Simulation summary

When Mn1 O6 Sr2 W1 (P21/c) is measured, the volume is 12.92 Å³/atom (diffraction). r2SCAN+U gives Mn1 O6 Sr2 W1 (P21/c, #14) a volume of 13 Å³ per atom.